Simulation summary

When amorphous Si54Al26Y14B6 oxynitride with 45% N is calculated with r²SCAN+rVV10 (remark: a learned potential made the glass), the longitudinal elastic wave speed is 7.58 km s⁻¹ and the shear wave velocity is 4.19 km s⁻¹. When a-SiO2-B2O3-Al2O3 (13.8 mol% B2O3 and 11.2 mol% Al2O3, balance SiO2) is calculated with r²SCAN+rVV10 (remark: a learned potential made the glass; the cells have voids), the longitudinal elastic wave speed is 5.49 km s⁻¹ and the shear wave velocity is 3.25 km s⁻¹. When a-Si0.69B0.31O1.46N0.26 is calculated with r²SCAN+rVV10 (remark: a learned potential made the glass; the cells have voids), the longitudinal elastic wave speed is 5.44 km s⁻¹ and the shear wave velocity is 3.26 km s⁻¹. We ran PBE+D3 on hcp elemental cadmium (P6_3/mmc) and found that its sound velocity, longitudinal is 3.03 km s⁻¹, its shear wave velocity is 1.49 km s⁻¹ and its θD is 178 K. As measured, it has a longitudinal speed of sound of 2.78 km/s (plate (bulk) velocity), a transverse speed of sound of 1.5 km/s (polycrystal, 293 K) and a Debye temperature of 213 K (from elastic constants, ultrasonic elastic constants at low temperature).